DFT results

compound  space group  case  functional  result  expt.
LaHfTaO$_6$  P312  -  GGA-PBE  crystallographic density D$_x$ 7.51 g/cm³; ΔE vs. competing phases 28 meV per atom; atomisation energy per atom 7.45 eV atom⁻¹  -
rock-salt NaBr  Fm$\bar{3}$m  at 6 GPa  PBE+D4  calculated band gap 4.75 eV  NaBr (Fm-3m) at ambient pressure: band gap 7.1 eV
La$_2$Cu$_2$Tl  P4/mbm  -  r²SCAN  calculated band gap 0.00 eV  -
ε-TiH$_2$  -  -  GGA-PBEsol  atomic volume 7.0 Å3/atom  volume 7.25 Å³/atom (diffraction)
PbBiO$_2$I  Cmcm  -  r2SCAN, Reuss's bound at 300 K  bulk modulus (Reuss bound) at room temperature calculated with r²SCAN 38 GPa  PbBiO2I (tetragonal Sillen X, I4/mmm): bulk modulus 43 GPa (powder, 300 K, high-pressure synchrotron XRD)
AuScSe2  R-3m  -  r²SCAN  crystallographic density D$_x$ 6.36 g/cm³; atomisation energy per atom 4.32 eV atom⁻¹  -
Si$_2$B$_2$O$_7$  P$\bar{3}$1m  -  r²SCAN  atomic volume 8.8 Å3/atom  -
PbSnI4  P2/m  -  r2SCAN, averaged at 300 K  avg. m$_h$* 1.02 mₑ  -